Computed values

Calculations on orthorhombic Y3Pd4Si4 [Immm] with r²SCAN yield an energy above hull of 35 meV/atom, a cohesive energy of 5.29 eV/atom, a states at Fermi level of 0.56 per eV per atom, an unenhanced Sommerfeld coefficient of 14.6 mJ/(mol K²) and a density of 6.82 g/cm³.
Calculations on Ta14AuS2 [R-3] with r²SCAN yield an energy above hull of 3 meV/atom, a cohesive energy of 7.39 eV/atom, a states at Fermi level of 0.68 per eV per atom, an unenhanced Sommerfeld coefficient of 27.2 mJ/(mol K²), a density of 15.81 g/cm³ and a formation energy with spin-orbit coupling of -0.307 eV/atom.
In the lab, NiTe2 (P-3m1) shows a Sommerfeld coefficient of 4.59 mJ/(mol K²) (from the low-temperature heat capacity, on a single crystal). Calculations on orthorhombic nickel ditelluride (NiTe2) [Cmcm] with PBEsol+DMFT yield an electronic heat capacity coefficient γ of 5.544 mJ/(mol K²).
Measurements on Pt0.5Ni0.5 (alloy, disordered fcc, Fm-3m) at ambient pressure find a Sommerfeld coefficient of 12.81 mJ/(mol K²) (polycrystal, disordered, low-temperature specific heat). With PBEsol+DMFT, we obtain for orthorhombic NiPt [Pmma] (under 9 GPa) an electronic heat capacity coefficient γ of 15.960 mJ/(mol K²).
With r²SCAN, we obtain for orthorhombic Sc4PtZn3 [Pmmm] an energy above hull of 3 meV/atom, a cohesive energy of 3.93 eV/atom, a states at Fermi level of 0.57 per eV per atom, an unenhanced Sommerfeld coefficient of 10.80 mJ/(mol K²), a density of 6.52 g/cm³ and a formation energy with spin-orbit coupling of -0.653 eV/atom.
When Mg2TiO4 (Fd-3m) is measured, the standard entropy is 115 J/(mol K) (298 K). Calculations on normal spinel dimagnesium titanate (Mg2TiO4) with r2SCAN, harmonic yield a ratio of the lowest phonon gap's upper edge to its lower (1 if there is no gap) by r2SCAN of 1.11, a zero-point energy by r2SCAN of 76.2 meV per atom and a vibrational entropy at 298 K by r2SCAN of 100.8 J/(mol K).
With r²SCAN, we obtain for rhombohedral Li3SrMnN3 [R-3] a vibrational entropy (50 K) of 5.6 J/(mol K), a vibrational entropy (100 K) of 27.2 J/(mol K), a vibrational entropy (200 K) of 84.0 J/(mol K), a vibrational entropy (298 K) of 136.8 J/(mol K), a vibrational entropy (600 K) of 254.4 J/(mol K) and a vibrational entropy (1000 K) of 351.2 J/(mol K).
With r2SCAN, harmonic, we obtain for monoclinic ScGaO3 [C2/m] a ratio of the lowest phonon gap's upper edge to its lower (1 if there is no gap) by r2SCAN of 1, a zero-point energy by r2SCAN of 71.3 meV per atom and a vibrational entropy at 298 K by r2SCAN of 85.0 J/(mol K).
With r²SCAN, we obtain for MgTiPt6 [P4/mmm] an energy above hull of 0.0 meV/atom, a cohesive energy of 5.88 eV/atom, a states at Fermi level of 0.65 per eV per atom, an unenhanced Sommerfeld coefficient of 12.32 mJ/(mol K²), a density of 17.12 g/cm³ and a formation energy with spin-orbit coupling of -0.800 eV/atom.
With r²SCAN, we obtain for trigonal Cs3AgCd2F9 [P-3m1] an energy above hull of 29 meV/atom, a cohesive energy of 3.48 eV/atom, a states at Fermi level of 0.19 per eV per atom, an unenhanced Sommerfeld coefficient of 6.9 mJ/(mol K²) and a density of 5.61 g/cm³.
With ab initio molecular dynamics (r2SCAN, at a learned potential's melting point), we obtain for cubic DyZn [Pm-3m] a heat of fusion by ab initio dynamics of 37.6 kJ/mol, a change of volume on melting of 5.9 %, a volume of the crystal at the calculated melting point, by ab initio dynamics of 23.38 Å³ per atom, a density of the melt at the calculated melting point, by ab initio dynamics of 7.65 g/cm³, a mean diffusion coefficient of the melt's atoms at the calculated melting point, by ab initio dynamics of 1.6 10⁻⁵ cm²/s and a density of states at the Fermi level of the melt at the calculated melting point, by ab initio dynamics of 0.82 per eV and atom.
Calculations on B2 LuZn [Pm-3m] with PBEsol yield a mean linear thermal expansion coefficient at 300 K of 11.86 10⁻⁶/K, a mean Grüneisen parameter at 300 K of 1.311, a heat capacity at constant pressure at 300 K of 50.56 J/(mol K) and an entropy at 298.15 K of 88.66 J/(mol K).
Calculations on monoclinic vanadium diphosphide (VP2) [C2/m] with PET-OMAD-S (machine-learned potential) yield a lowest optical phonon at the zone centre (negative if imaginary) of 225.3 cm⁻¹, a mean linear thermal expansion coefficient at 300 K of 6.969 10⁻⁶/K, a mean Grüneisen parameter at 300 K of 1.251, a heat capacity at constant pressure at 300 K of 62.91 J/(mol K) and an entropy at 298.15 K of 56.58 J/(mol K).
As measured, BaO (Fm-3m) has a linear thermal expansion coefficient of 17.8 10⁻⁶/K (mean), a Grüneisen parameter of 1.56, a heat capacity of 11.34 cal/(mol K) (298 K) and a standard entropy of 72.05 J/(mol K) (298.15 K). With r²SCAN, we obtain for rock-salt baria (BaO) a mean linear thermal expansion coefficient at 300 K of 14.45 10⁻⁶/K, a mean Grüneisen parameter at 300 K of 1.806, a heat capacity at constant pressure at 300 K of 48.00 J/(mol K) and an entropy at 298.15 K of 71.86 J/(mol K).
With r2SCAN+rVV10, we obtain for monoclinic C2H10As2N2O4 [C2/c] an isochoric heat capacity (50 K) of 50 J/(mol K), an isochoric heat capacity (100 K) of 96 J/(mol K), an isochoric heat capacity (200 K) of 158 J/(mol K), an isochoric heat capacity (298 K) of 204 J/(mol K), an isochoric heat capacity (600 K) of 308 J/(mol K) and an isochoric heat capacity (1000 K) of 386 J/(mol K).
Calculations on Pr5Si4 [P41212] with r2SCAN, harmonic yield a vibrational entropy at 298 K by r2SCAN of 331.2 J/(mol K), a highest phonon at Γ without the LO shift by r2SCAN of 343 cm⁻¹, a most imaginary phonon (negative, or 0 if there is none) by r2SCAN of 0 cm⁻¹, a lowest optical phonon at Γ (negative if imaginary) by r2SCAN of 47 cm⁻¹, a mean phonon frequency by r2SCAN of 154 cm⁻¹ and a zero-point energy by r2SCAN of 28.6 meV per atom.
Calculations on trigonal MgAgAu2Zn2 [P-3m1] with r²SCAN yield an energy above hull of 0.0 meV/atom, a cohesive energy of 2.72 eV/atom, a states at Fermi level of 0.24 per eV per atom, an unenhanced Sommerfeld coefficient of 3.36 mJ/(mol K²), a density of 11.08 g/cm³ and a formation energy with spin-orbit coupling of -0.328 eV/atom.
With PBEsol+DMFT, we obtain for tetragonal Ta2Mo [P4/mmm] an electronic heat capacity coefficient γ of 7.089 mJ/(mol K²).
Calculations on Y2NiCu3 [Pmm2] with r²SCAN yield an energy above hull of 20 meV/atom, a cohesive energy of 4.35 eV/atom, a states at Fermi level of 0.65 per eV per atom, an unenhanced Sommerfeld coefficient of 9.24 mJ/(mol K²) and a density of 6.61 g/cm³.
Experimentally, Ni (Fm-3m) has a Sommerfeld coefficient of 7.3 mJ/(mol K²) (below 5 K). With PBEsol+DMFT, we obtain for hcp nickel (Ni) an electronic heat capacity coefficient γ of 26.14 mJ/(mol K²).
Calculations on monoclinic IrIn4S2 [C2/m] with r2SCAN+rVV10 yield an energy above hull of 67 meV/atom, a cohesive energy of 3.92 eV/atom, a states at Fermi level of 0.15 per eV per atom, an unenhanced Sommerfeld coefficient of 2.45 mJ/(mol K²), a density of 7.16 g/cm³ and a formation energy with spin-orbit coupling of -0.440 eV/atom.
With r²SCAN, we obtain for cubic Y2PtZn [Fm-3m] an energy above hull of 41 meV/atom, a cohesive energy of 4.69 eV/atom, a states at Fermi level of 0.45 per eV per atom, an unenhanced Sommerfeld coefficient of 4.28 mJ/(mol K²), a density of 8.39 g/cm³ and a formation energy with spin-orbit coupling of -0.835 eV/atom.
Calculations on hexagonal Cs3Mo2Br9 [P63/mmc] with r2SCAN+U+rVV10 yield an isochoric heat capacity (50 K) of 196 J/(mol K), an isochoric heat capacity (100 K) of 283 J/(mol K), an isochoric heat capacity (200 K) of 329 J/(mol K), an isochoric heat capacity (298 K) of 339 J/(mol K), an isochoric heat capacity (600 K) of 347 J/(mol K) and an isochoric heat capacity (1000 K) of 349 J/(mol K).
With r2SCAN+rVV10, we obtain for monoclinic Ta3SBr7 [Cm] an isochoric heat capacity (50 K) of 90 J/(mol K), an isochoric heat capacity (100 K) of 182 J/(mol K), an isochoric heat capacity (200 K) of 242 J/(mol K), an isochoric heat capacity (298 K) of 258 J/(mol K), an isochoric heat capacity (600 K) of 271 J/(mol K) and an isochoric heat capacity (1000 K) of 273 J/(mol K).
Calculations on ScAg2In [P63/mmc] with r²SCAN yield an energy above hull of 77 meV/atom, a cohesive energy of 3.30 eV/atom, a states at Fermi level of 0.60 per eV per atom, an unenhanced Sommerfeld coefficient of 5.68 mJ/(mol K²) and a density of 7.71 g/cm³.
Calculations on antiperovskite Sc3InN [Pm-3m] with PBEsol yield a mean linear thermal expansion coefficient at 300 K of 8.395 10⁻⁶/K, a mean Grüneisen parameter at 300 K of 1.363, a heat capacity at constant pressure at 300 K of 111.50 J/(mol K) and an entropy at 298.15 K of 127.35 J/(mol K).
Calculations on EuAmO4 [R-3m] with r²SCAN yield a cohesive energy of 5.57 eV/atom, a states at Fermi level of 0.31 per eV per atom, an unenhanced Sommerfeld coefficient of 4.32 mJ/(mol K²), a density of 9.78 g/cm³ and a formation energy with spin-orbit coupling of -3.026 eV/atom.
With PBEsol+DMFT, we obtain for orthorhombic ZrNbSb [Fmmm] an electronic heat capacity coefficient γ of 4.092 mJ/(mol K²).
Calculations on cubic Mg4Te3Se [P-43m] with PBEsol yield a mean linear thermal expansion coefficient at 300 K of 4.345 10⁻⁶/K, a mean Grüneisen parameter at 300 K of 0.412, a heat capacity at constant pressure at 300 K of 187.28 J/(mol K) and an entropy at 298.15 K of 299.60 J/(mol K).
With r²SCAN, we obtain for hexagonal Y3Ir9Sn3Si2 [P-62m] an energy above hull of 26 meV/atom, a cohesive energy of 6.38 eV/atom, a states at Fermi level of 0.29 per eV per atom, an unenhanced Sommerfeld coefficient of 11.4 mJ/(mol K²), a density of 13.75 g/cm³ and a formation energy with spin-orbit coupling of -0.728 eV/atom.
With r2SCAN+rVV10, we obtain for Sn6P2TeSe3 [C2/m] an energy above hull of 83 meV/atom, a cohesive energy of 3.43 eV/atom, a states at Fermi level of 0.37 per eV per atom, an unenhanced Sommerfeld coefficient of 10.6 mJ/(mol K²), a density of 6.18 g/cm³ and a formation energy with spin-orbit coupling of -0.216 eV/atom.
Calculations on Ta5Ru6Rh [Immm] with r²SCAN yield an energy above hull of 31 meV/atom, a cohesive energy of 7.33 eV/atom, a states at Fermi level of 0.51 per eV per atom, an unenhanced Sommerfeld coefficient of 14.5 mJ/(mol K²), a density of 14.47 g/cm³ and a formation energy with spin-orbit coupling of -0.417 eV/atom.